First-principles data

Calculations on Mg vacancy in MgGa2GeN4 (I-42m) with HSE06 yield a transition level above valence band (-1/-2) of 1.80 eV and a transition level below conduction band (-1/-2) of 1.63 eV. With PBEsol ΔSCF, scaled to measurement, we obtain for Gd13Sc3O24 (R-3) (site: Gd1) an estimated energy of Ce³⁺'s lowest 4f-5d absorption of 2.21 eV. Calculations on Al5As4In2Sb3 (R3m) with r²SCAN yield a formation energy of -0.38 eV per atom. With SCAN, we obtain for LiRu3Si2 (P4/mmm) a density of states within about 0.2 eV of the Fermi level of 0.659 states/eV per atom. With r2SCAN with HSE06 band edges, we obtain for Pb/AlGaSb2 (110) (remark: this method failed a lab check: a barrier's change between two contacts on one III–V crystal; this method failed a lab check: a barrier's change between two nitrides or other such compounds on Si or Ge) an electron barrier of 0.67 eV and a hole barrier of 0.18 eV. Calculations on CuIn3P2S2 (P-4m2) with r²SCAN yield a distance to the next valence band of 0.00 eV. Calculations on BaBi3Na3Sr2 (Amm2) with r2SCAN+rVV10 yield a quadrupole coupling size (Sr) of 31.5 MHz and a highest NQR line (Sr) of 5.25 MHz. Calculations on the (1 0 0) facet of Cu3Au-type Ir3Nb (terminated by NbIr over 2 Ir) with r²SCAN yield a work function of 4.96 eV.